Calculated properties

Within r2SCAN+rVV10, CuHgInTe₃ in Cm, no. 8 is found to have a G of 18.2 GPa, a modulus of elasticity in tension of 48.5 GPa, a ν of 0.33, a crystal density of 6.72 g/cm3, a bulk modulus of elasticity of 48.4 GPa and a universal elastic anisotropy index of 0.94.
Within r2SCAN meta-GGA, LaAu₃O₆ in P2₁/m, no. 11 is found to have a G of 37 GPa and a modulus of elasticity in tension of 96 GPa.
PrAuSn in P63mc was studied in r2SCAN meta-GGA, where its G equals 42 GPa and its modulus of elasticity in tension equals 107 GPa.
Ti₄Cr₂Sn₂Ge₃ in Ibam, no. 72 was studied in r2SCAN meta-GGA, where its G equals 75 GPa and its modulus of elasticity in tension equals 183 GPa.
Within r2SCAN meta-GGA, Fe₅Si₃ in Cmmm, no. 65 is found to have a G of 154 GPa, a modulus of elasticity in tension of 384 GPa, a ν of 0.25, a crystal density of 7.24 g/cm3, a bulk modulus of elasticity of 251 GPa and a universal elastic anisotropy index of 0.14. Experiment gives Fe5Si3 (P63/mcm) a Young's modulus of 225 GPa (polycrystal, 273 K, flexural resonance), a density of 6.474 g/cm³ (X-ray) and a bulk modulus of 172 GPa (Synchrotron XRD to 96 GPa).
Within r2SCAN+rVV10, Cs2TlMnICl5 in P4/mmm is found to have a G of 11 GPa and a modulus of elasticity in tension of 30 GPa.
Rh₂Pt₃ in I4/mmm, no. 139 was studied in r2SCAN meta-GGA, where its G equals 104 GPa, its modulus of elasticity in tension equals 275 GPa, its ν equals 0.33, its crystal density equals 17.8 g/cm3, its bulk modulus of elasticity equals 262 GPa and its universal elastic anisotropy index equals 0.18.
Within r2SCAN+U+rVV10, Na₃MoCl₆ in P-31c, no. 163 is found to have a G of 9.2 GPa, a modulus of elasticity in tension of 24.4 GPa, a ν of 0.33, a crystal density of 2.57 g/cm3, a bulk modulus of elasticity of 23.8 GPa and a universal elastic anisotropy index of 0.21.
Within r2SCAN meta-GGA, Sc₇Sn₃N₂ in I4/mmm, no. 139 is found to have a G of 55.9 GPa, a modulus of elasticity in tension of 141 GPa, a ν of 0.26, a crystal density of 5.02 g/cm3, a bulk modulus of elasticity of 97.3 GPa and a universal elastic anisotropy index of 0.69.
Within r2SCAN meta-GGA, AgCuHgSiS₄ in I-4, no. 82 is found to have a G of 22 GPa and a modulus of elasticity in tension of 61 GPa.
MgPd₃ in I4/mmm, no. 139 was studied in r2SCAN meta-GGA, where its G equals 47 GPa and its modulus of elasticity in tension equals 126 GPa.
AgIn(BF4)2 in P-3 was studied in r2SCAN meta-GGA, where its G equals 3.7 GPa, its modulus of elasticity in tension equals 10.2 GPa, its ν equals 0.36, its crystal density equals 3.66 g/cm3, its bulk modulus of elasticity equals 11.8 GPa and its universal elastic anisotropy index equals 2.0.
Within r2SCAN+rVV10, Cs₂AgNbTe₄ in Fddd, no. 70 is found to have a G of 5 GPa and a modulus of elasticity in tension of 14 GPa.
Gd6CoCl10 in P-1 was studied in r2SCAN+rVV10, where its G equals 12.8 GPa, its modulus of elasticity in tension equals 32.5 GPa, its ν equals 0.26, its crystal density equals 4.81 g/cm3, its bulk modulus of elasticity equals 21.2 GPa and its universal elastic anisotropy index equals 2.9.
Within r2SCAN meta-GGA, YNiCu in P-6m2, no. 187 is found to have a G of 21.2 GPa, a modulus of elasticity in tension of 59.4 GPa, a ν of 0.40, a crystal density of 6.65 g/cm3, a bulk modulus of elasticity of 95.0 GPa and a universal elastic anisotropy index of 1.1.
Within r2SCAN meta-GGA, NiCu₂Zn in P4/mmm, no. 123 is found to have a G of 69.7 GPa, a modulus of elasticity in tension of 184 GPa, a ν of 0.32, a crystal density of 9.06 g/cm3, a bulk modulus of elasticity of 167 GPa and a universal elastic anisotropy index of 1.5.
BaLu2O4 in Pnma was studied in r2SCAN meta-GGA, where its G equals 71 GPa and its modulus of elasticity in tension equals 181 GPa.
La₃Al₅O₁₂ garnet was studied in r2SCAN meta-GGA, where its G equals 94.7 GPa, its modulus of elasticity in tension equals 240 GPa, its ν equals 0.27, its crystal density equals 5.18 g/cm3, its bulk modulus of elasticity equals 172 GPa and its universal elastic anisotropy index equals 0.01.
Within r2SCAN meta-GGA, Ca₄Ni₃C₅ in C2/m, no. 12 is found to have a G of 35 GPa and a modulus of elasticity in tension of 93 GPa.
LiCoRuO₄ in Imma, no. 74 was studied in r2SCAN meta-GGA, where its G equals 58 GPa and its modulus of elasticity in tension equals 155 GPa.
Au₂Hf₃Zr₄N₆ in R-3m, no. 166 was studied in r2SCAN meta-GGA, where its G equals 120 GPa and its modulus of elasticity in tension equals 302 GPa.
YCu₃Cr₄O₁₂ in Im-3, no. 204 was studied in r2SCAN+U, where its G equals 114 GPa and its modulus of elasticity in tension equals 295 GPa.
Within r2SCAN meta-GGA, ErHg₂ in P6/mmm, no. 191 is found to have a G of 33.7 GPa, a modulus of elasticity in tension of 88.4 GPa, a ν of 0.31, a crystal density of 13.6 g/cm3, a bulk modulus of elasticity of 74.3 GPa and a universal elastic anisotropy index of 0.31.
ZnSc₂F₈ in C2/m, no. 12 was studied in r2SCAN meta-GGA, where its G equals 40.7 GPa, its modulus of elasticity in tension equals 106 GPa, its ν equals 0.30, its crystal density equals 3.83 g/cm3, its bulk modulus of elasticity equals 75.0 GPa and its universal elastic anisotropy index equals 2.8.
Na₁₀EuSn₁₂ in I-43m, no. 217 was studied in r2SCAN meta-GGA, where its G equals 12.4 GPa, its modulus of elasticity in tension equals 31.7 GPa, its ν equals 0.27, its crystal density equals 4.23 g/cm3, its bulk modulus of elasticity equals 23.5 GPa and its universal elastic anisotropy index equals 0.54.
Within r2SCAN+rVV10, LiTaO₂ in P6₃/mmc, no. 194 is found to have a G of 124 GPa and a modulus of elasticity in tension of 303 GPa.
Within r2SCAN+rVV10, SnP2O6F2 in P-3 is found to have a G of 25.8 GPa, a modulus of elasticity in tension of 60.1 GPa, a ν of 0.16, a crystal density of 3.62 g/cm3, a bulk modulus of elasticity of 27.5 GPa and a universal elastic anisotropy index of 2.2.
Pd₂BiSb in P-6m2, no. 187 was studied in r2SCAN meta-GGA, where its G equals 28.4 GPa, its modulus of elasticity in tension equals 78.2 GPa, its ν equals 0.38, its crystal density equals 10.4 g/cm3, its bulk modulus of elasticity equals 107 GPa and its universal elastic anisotropy index equals 0.76.
Rb2TiAl2P4 in P42/mcm was studied in r2SCAN+rVV10, where its G equals 25 GPa and its modulus of elasticity in tension equals 62 GPa.
LaY₂Au₃ in P4/mmm, no. 123 was studied in r2SCAN meta-GGA, where its G equals 27.0 GPa, its modulus of elasticity in tension equals 73.3 GPa, its ν equals 0.36, its crystal density equals 10.4 g/cm3, its bulk modulus of elasticity equals 86.3 GPa and its universal elastic anisotropy index equals 0.06.
MgZr₂Rh₃ in Cmmm, no. 65 was studied in r2SCAN meta-GGA, where its G equals 47.2 GPa, its modulus of elasticity in tension equals 129 GPa, its ν equals 0.37, its crystal density equals 8.49 g/cm3, its bulk modulus of elasticity equals 160 GPa and its universal elastic anisotropy index equals 0.89.
Within r2SCAN meta-GGA, CuAlW2N4 in Pnnm is found to have a G of 162 GPa and a modulus of elasticity in tension of 412 GPa.